Calculated properties

## monoclinic La<sub>4</sub>AgTe<sub>2</sub>Se [P2/m]
r2SCAN+rVV10 results
net spin moment: 0.06 Bohr magnetons per atom

## hexagonal Fe<sub>3</sub>GaGe<sub>2</sub> [P6/mmm]
r²SCAN results
average atomic basin volume of iron from Bader analysis: 11.7 Å³
average atomic basin volume of gallium from Bader analysis: 17.3 Å³
average atomic basin volume of germanium from Bader analysis: 17.3 Å³

## rhombohedral Sc<sub>2</sub>Zn<sub>16</sub>Si [R3m]
r²SCAN results
enthalpy of formation: -0.18 eV/atom

## Au2GeSb [R-3m]
r²SCAN results
Au 5d PDOS at E<sub>F</sub> (states/eV/Au atom): 0.11
Ge 4s PDOS at E<sub>F</sub> (states/eV/Ge atom): 0.052
Ge 4p PDOS at E<sub>F</sub> (states/eV/Ge atom): 0.55
Sb 5s PDOS at E<sub>F</sub> (states/eV/Sb atom): 0.033
Sb 5p PDOS at E<sub>F</sub> (states/eV/Sb atom): 0.58

## Fm-3m LaMg<sub>3</sub>(110) deposited on P4<sub>2</sub>/mnm RuO<sub>2</sub>(100)
r2SCAN+rVV10 results
interfacial work of separation: 5.11 J/m²
shortest interatomic distance across the interface: 1.98 Å
contact potential difference Φ(film) − Φ(substrate): -2.25 eV

## monoclinic SrGaTaO<sub>5</sub> [C2/c], Fe incorporated on the Ta sublattice
r2SCAN with HSE06 band edges results
ZPL (e⁻ capture at q = -1): 2.79 eV
E<sub>rel</sub> (e⁻ capture at q = -1): 1.11 eV
average phonon energy for electron capture in charge state -1: 83 meV
Huang–Rhys factor (lower bound) for electron capture in the -1 charge state: 13.3
PL band maximum ħω_max for radiative capture of a CBM electron in charge state -1: 1.68 eV

## triclinic C<sub>26</sub>H<sub>42</sub>Si<sub>2</sub> [P-1]
r2SCAN+rVV10 results
hole effective mass along a direction 6° from [111]: 2.5 m_e
hole effective mass along a direction 16° from [1−11]: 12 m_e

## tetragonal Pt<sub>3</sub>Ag [P4/mmm]
r²SCAN results
mean atomic volume: 15.7 Å^3/atom
measured: Pt3Ag (Pm-3m): volume 14.83 Å³/atom (diffraction)

## FeB metallic glass (atomic ratio Fe:B = 76:24)
r²SCAN results
remark: a learned potential made the glass
vibrational specific heat (harmonic, T = 100 K): 0.231 kJ/(kg K)
vibrational specific heat (harmonic, T = 150 K): 0.334 kJ/(kg K)
vibrational specific heat (harmonic, T = 200 K): 0.399 kJ/(kg K)
vibrational specific heat (harmonic, T = 250 K): 0.441 kJ/(kg K)
vibrational specific heat (harmonic, T = 300 K): 0.469 kJ/(kg K)
vibrational specific heat (harmonic, T = 400 K): 0.501 kJ/(kg K)

## NiIr3 [C2/m]
r²SCAN results
elastic modulus c<sub>44</sub>: 211 GPa
elastic modulus c<sub>55</sub>: 156 GPa
elastic modulus c<sub>66</sub>: 162 GPa
elastic modulus c<sub>15</sub>: -4.4 GPa
elastic modulus c<sub>25</sub>: 15.2 GPa
elastic modulus c<sub>35</sub>: -61.5 GPa

## CaNb2O6 [Pbcn]
r²SCAN results
cell length a: 15.02 Å
b lattice parameter: 5.783 Å
lattice constant c: 5.223 Å
ρ<sub>calc</sub>: 4.712 g/cm³
average nearest-neighbor distance ⟨d<sub>NN</sub>⟩: 1.913 Å
measured: a = 14.981, b = 5.749, c = 5.224 Å (powder, X-ray diffraction, on the paper's own axes), density 4.72 g/cm³

## Pd13In3 [Amm2], Zn substituting for In (next to 1 In and 11 Pd), 1 in 6
r2SCAN+D3(BJ) results
remark: doubtful: it includes the strain energy of another functional's geometry
ΔE<sub>sub</sub>: 0.60 eV